[B3LYP] La3Se4 (I-43d): volume = 28 Å³/atom [lab value: volume = 26.56 Å³/atom (diffraction)]
[HSE06 + spin-orbit coupling] CaAl2Te4 (P4/nbm), holes: Seebeck coefficient at 600 K (doping 1e+18 per cm³) = 613 μV/K, Seebeck coefficient at 600 K (doping 1e+19 per cm³) = 415 μV/K, Seebeck coefficient at 600 K (doping 1e+20 per cm³) = 222 μV/K, Seebeck coefficient at 600 K (doping 1e+21 per cm³) = 74 μV/K
[r2SCAN+rVV10] ZnRuSb6 (#12): mean Bader charge (Ru) = -0.49 e, mean Bader charge (Zn) = 0.22 e, mean Bader charge (Sb) = 0.04 e
[DFT (r2SCAN)] Ca2MgIn8 (P4/mmm): field gradient Vzz (Ca) = -0.45 ×10²¹ V/m², field gradient's asymmetry (Ca) = 0.00, quadrupole coupling size (Ca) = 0.442 MHz, highest NQR line (Ca) = 0.095 MHz, field gradient Vzz (Mg) = -0.21 ×10²¹ V/m², field gradient's asymmetry (Mg) = 0.00
[r2SCAN+rVV10] ordered GeTe0.75Se0.25 (#160): electron mass (in the ab plane) = 0.52 m_e, electron mass (along c) = 0.20 m_e
[r2SCAN+rVV10] Pt3GeBi5 (#157): formation energy = -0.2 eV/atom
[DD-RSH-CAM] scheelite-type barium molybdate(VI), V_O center: transition level above valence band (+2/0) = 4.71 eV, transition level below conduction band (+2/0) = 2.74 eV, transition level above valence band (0/-1) = 6.68 eV, transition level below conduction band (0/-1) = 0.76 eV
[DFT (r2SCAN)] La2RhCuAs2O2 (P-4m2): states at the Fermi level per eV per atom of its element (La 5d) = 0.15, states at the Fermi level per eV per atom of its element (La 4f) = 0.057, states at the Fermi level per eV per atom of its element (Rh 4d) = 0.92, states at the Fermi level per eV per atom of its element (Cu 3d) = 0.27, states at the Fermi level per eV per atom of its element (As 4s) = 0.023, states at the Fermi level per eV per atom of its element (As 4p) = 0.62